| formula | space group | system | method | computed smallest direct gap [eV] | lab value |
|---|---|---|---|---|---|
| cubic Li3Sb | - | - | GW (G₀W₀@LDA) | 3.171 | Li3Sb (Fm-3m): smallest direct gap 3.1 eV (film, optical) |
| wurtzite AlN | P63mc | -0.75% (0001) biaxial strain | HSE06@PBE | 5.704 | unstrained AlN (hexagonal, P63mc): band gap 5.9 eV (293 K) |
| Pb2TiSnO6 | Pmm2 | [010], [001] shear strain component = +1.8% | GGA-PBEsol | 2.167 | - |
| K3GaO3 | C2/m | - | HSE06@PBE | 4.440 | - |
| Ruddlesden-Popper Ba2SnO4 | I4/mmm | pressure: 1.5 GPa | PBE0@PBE | 5.612 | - |
| Cs2PtBr6 | Fm-3m | using the Cs2PtI6 cell parameters | optB88-vdW | 1.372 | - |
| CaSrSn2O6 | P4/mmm | pressure: 4 GPa | RPBE | 1.845 | - |
| SnPtS2Se2 | C2/m | freestanding sheet, 3 monolayers | HSE06@PBE | 1.355 | - |